Compound	Symmetry	System	measured	Method	Remark	Result
NiLaBaTe$_{3}$	Cmcm, no. 63	-	-	r²SCAN+rVV10	-	Bader partial charge averaged over Ba sites 1.41 e; Bader partial charge averaged over La sites 1.70 e; Bader partial charge averaged over Ni sites 0.16 e; Bader partial charge averaged over Te sites -1.09 e
MnCoMg$_{14}$O$_{16}$	P4/mmm, no. 123	-	-	r²SCAN+U shifted to the HSE06 gap	-	RI (long-wavelength limit) 1.73; high-frequency relative permittivity 2.98; refractive index n (λ = 589 nm) 1.74; birefringence Δn at long wavelengths 0.012; 589 nm birefringence 0.013; Abbe number 59
Al$_{2}$NiCl$_{8}$	C2/c, no. 15	-	-	r²SCAN+U+rVV10	-	bulk/shear modulus ratio 1.69; longitudinal wave speed c$_{L}$ 3.08 km/s; transverse wave speed c$_{T}$ 1.77 km/s; average sound velocity 1.97 km/s; Debye temperature θ$_{D}$ 202 K; lower limit of lattice thermal conductivity 0.44 W m⁻¹ K⁻¹
AlFe$_{2}$B$_{2}$ MAB phase	-	ferromagnetic alignment	AlFe2B2 (Cmmm): ordered moment 1.22 μB (for Fe, 5 K, SQUID saturation magnetization per Fe atom)	r2SCAN	-	DOS near E$_{F}$ (about ±0.4 eV) 0.199 states/eV per atom; degree of spin polarisation around E$_{F}$ 25.39 %; largest atomic spin magnetic moment 1.605 μ_B
ReK$_{3}$Cl$_{2}$F$_{6}$	C2/m, no. 12	-	-	r2SCAN	-	energy above the hull (EAH) 58 meV atom⁻¹; cohesion energy 3.97 eV atom⁻¹; volumetric mass density 3.39 g/cm^3; heat of formation with spin-orbit effects included -2.468 eV atom⁻¹
Cu$_{2}$GeSe$_{3}$	Cc, no. 9	-	band gap 0.81 eV (300 K, optical absorption edge)	HSE06	-	calculated minimum direct band gap 0.46 eV; calculated band gap including spin-orbit coupling 0.40 eV; calculated E$_{g}$^dir (with SOC) 0.42 eV
Mn$_{2}$BiCl$_{8}$	P$\bar{1}$, no. 2	-	-	r²SCAN+U+rVV10	-	net magnetization 0.00 Bohr magnetons per atom
Bi6Ti3TeO18	P1	Te vacancy, in the growth that favours it most	-	r²SCAN with HSE06 band edges	-	formation energy at the VBM for charge state +4 2.41 eV; formation energy at the VBM for charge state +3 3.75 eV; formation energy at the VBM for charge state 0 6.79 eV; formation energy at the VBM for charge state -1 7.53 eV; formation energy at the VBM for charge state -2 8.92 eV; formation energy at the VBM for charge state -3 10.63 eV
Y$_{2}$PS	R$\bar{3}$m, no. 166	-	-	r2SCAN	-	elastic modulus c$_{11}$ 174 GPa; elastic modulus c$_{12}$ 45.9 GPa; elastic modulus c$_{13}$ 61.1 GPa; elastic modulus c$_{33}$ 148 GPa; elastic modulus c$_{44}$ 78.4 GPa; elastic modulus c$_{14}$ 22.1 GPa
Cd2Si2As3P	C2	-	-	r2SCAN	-	average longitudinal optical (LO) phonon energy 30 meV
Sn$_{2}$La$_{2}$O$_{7}$ pyrochlore	-	+2.25% shear, axes [001] and [110]	unstrained Sn2La2O7 (pyrochlore, Fd-3m): band gap 4.3 eV	PBE0	-	calculated direct gap E$_{g}$,dir 5.192 eV
Li$_{2}$B$_{6}$O$_{9}$F$_{2}$	Cc, no. 9	-	-	r2SCAN	-	minimum B–O interatomic distance 1.33 angstrom; minimum B–F interatomic distance 1.42 angstrom; minimum Li–F interatomic distance 1.86 angstrom
SrZn$_{2}$P$_{2}$(0001) with an InSe(0001) (P6$_{3}$/mmc) overlayer	-	-	-	r²SCAN+rVV10	-	work of separation per unit area 0.47 J m⁻²; smallest cross-interface atomic separation 2.72 angstrom; interface dipole Δ -0.57 eV
Al$_{2}$Co$_{2}$Si	P$\bar{3}$m1, no. 164	-	-	r2SCAN	-	intrinsic resistivity at 300 K 12.0 μΩ-cm
Ru$_{2}$CaCP	Cmcm, no. 63	-	-	r2SCAN	-	formation energy per atom -0.58 eV atom⁻¹
quartz (SiO$_{2}$)	P3$_{2}$21, no. 154	N–Al complex (NO–AlSi)	-	PBE0	-	transition level ε(1+/0) measured from the VBM 1.90 eV; transition level ε(0/1−) measured from the VBM 3.50 eV; transition level ε(1−/2−) measured from the VBM 6.01 eV
ZrScLiS$_{4}$	Imma, no. 74	-	-	r2SCAN	-	effective mass of electrons 0.53 m₀
La$_{2}$SrP$_{2}$N$_{6}$	P$\bar{1}$, no. 2	-	-	r²SCAN shifted to the HSE06 gap	-	RI (long-wavelength limit) 2.28; high-frequency relative permittivity 5.22; refractive index n (λ = 589 nm) 2.38; birefringence Δn at long wavelengths 0.151; 589 nm birefringence 0.167; Abbe number 18
BeS(110)/Pb$_{3}$O$_{4}$(100) interface	-	-	-	r²SCAN+rVV10 with HSE06 band edges	-	VBM of BeS relative to Pb$_{3}$O$_{4}$ 0.19 eV; CBM of BeS relative to Pb$_{3}$O$_{4}$ 2.53 eV
GaCuPdZr	F$\bar{4}$3m, no. 216	-	-	r2SCAN	-	formation energy per atom -0.55 eV atom⁻¹
Rb$_{2}$PtC$_{4}$N$_{4}$	Imma, no. 74	(100) surface, half a plane of Rb termination above N, from the bulk band edges	-	HSE06	-	surface electron affinity 2.04 eV
NbAgK$_{2}$S$_{4}$	Fddd, no. 70	p-type carriers	-	HSE06 + spin-orbit coupling	-	absolute Seebeck coefficient S(T = 900 K) at doping level N = 1e+18 cm⁻³ 754 uV/K; absolute Seebeck coefficient S(T = 900 K) at doping level N = 1e+19 cm⁻³ 556 uV/K; absolute Seebeck coefficient S(T = 900 K) at doping level N = 1e+20 cm⁻³ 359 uV/K; absolute Seebeck coefficient S(T = 900 K) at doping level N = 1e+21 cm⁻³ 174 uV/K
Ca3InP3	Pnma	Li on Ca's site, site 4c at 0.27 0.25 0.29	-	r²SCAN with HSE06 band edges	further charges may be stable	transition level ε(0/1−) measured from the VBM 0.14 eV; transition level ε(0/1−) measured down from the CBM 1.54 eV
AlAgCu$_{2}$Y$_{4}$	R$\bar{3}$m, no. 166	-	-	r2SCAN	-	plasma frequency ω$_{p}$ 3.37 eV; RMS Fermi velocity 3.84 ×10⁵ m/s; interconnect figure of merit ρλ 18.0 ×10⁻¹⁶ Ω m²; ω$_{p}$,min 3.21 eV; maximum Drude plasma frequency 3.45 eV; ρλ along the most favorable axis 17.3 ×10⁻¹⁶ Ω m²
CuS4TlTm2	Cmcm	-	-	r2SCAN	-	electron effective mass along the a axis 0.29 m₀; electron effective mass along [010] 0.86 m₀; m$_{e}$*[001] 6.2 m₀
TaK$_{3}$F$_{8}$	P6$_{3}$mc, no. 186	-	-	r2SCAN	signs depend on the cell's orientation	ionic part of the EO coefficient r$_{33}$ 0.02 pm/V; ionic part of the EO coefficient r$_{51}$ -0.14 pm/V; ionic part of the EO coefficient r$_{13}$ -0.02 pm/V
L10 RhV	-	-	-	r2SCAN	-	volumetric mass density 9.53 g/cm^3; decomposition energy (negative if stable) 43 meV atom⁻¹; cohesion energy 5.46 eV atom⁻¹; total DOS at the Fermi energy 1.04 per eV per atom
YbEu$_{2}$CaAs$_{2}$O	Immm, no. 71	-	-	r2SCAN	-	net magnetization 2.00 Bohr magnetons per atom
PdCa$_{2}$O$_{4}$	Pbam, no. 55	Cl at the O position (ClO), Wyckoff position 4g (0.21, 0.05, 0)	-	r²SCAN with HSE06 band edges	-	transition level ε(1+/0) measured from the VBM 1.48 eV; transition level ε(1+/0) measured down from the CBM 0.96 eV; transition level ε(0/1−) measured from the VBM 2.41 eV; transition level ε(0/1−) measured down from the CBM 0.03 eV
AuCuS$_{4}$	P2$_{1}$/m, no. 11	-	-	r2SCAN	-	cell volume per atom 19.6 Å3/atom
ScH$_{2}$Br$_{3}$	P6$_{3}$/mmc, no. 194	-	-	r²SCAN+rVV10	-	cell volume per atom 26.2 Å3/atom
johannsenite (MnCaSi$_{2}$O$_{6}$)	-	(010) surface, 2 O termination above Ca, from the bulk band edges	-	r²SCAN+U	-	VBM depth below vacuum 5.70 eV